Task: estimate the r²SCAN+SOC result for YRuIr in Imma, #74.
Answer: volume 18 Å³ per atom

Task: estimate the r2SCAN result for Fe₄CoNi₁₅ in P4/mmm, #123.
Answer: volume 11 Å³ per atom

Q: What does MACE-MPA-0 (machine-learned potential) give for Fe₅CoNi₂ in I4/mmm, #139 (under biaxial strain of -1% in the (001) plane)?
A: The volume is 12 Å³ per atom.

Task: estimate the Stillinger-Weber (force field) result for ordered ZnS₀.₈Te₀.₂ in P3m1, #156 (uniaxial [1-100] strain of -1%).
Answer: volume 22 Å³ per atom

Task: estimate the SevenNet-0 (machine-learned potential) result for PdCo₈ in I4/mmm, #139 (under biaxial strain of +3% in the (001) plane).
Answer: volume 12 Å³ per atom

Q: What does r²SCAN+rVV10 give for Y₂Sn₃Te₆ in C2/m, #12?
A: The volume is 34 Å³ per atom.

Task: estimate the r2SCAN result for RbTaB₂O₆ in Pmn2₁, #31.
Answer: volume 14 Å³ per atom

Measurements on unstrained CsPbI3 (Pnma) find a volume of 44.51 Å³/atom (295 K, diffraction).
Q: What does r2SCAN give for gamma-cesium lead iodide (under biaxial strain of -1% in the (001) plane)?
A: The volume is 46 Å³ per atom.